Computed values

Cu2MoRu in P4/mmm by r2SCAN → lowest zone-centre optic mode frequency (negative when imaginary) 110.0 1/cm
ZnHgI₄ in #115 by rev-vdW-DF2 → crystal density 5.59 g/cm³, decomposition energy (negative if stable) 6 meV per atom
pyrite-type OsSe₂ by PBE → ΔH_f -0.2 eV per atom [experiment: formation enthalpy = -136 kJ/mol, or -0.4698 eV/atom (powder, 298 K, torsion effusion decomposition pressures)]
AgIr₂W in #123 by r2SCAN → Debye temperature from elastic constants 312.7 K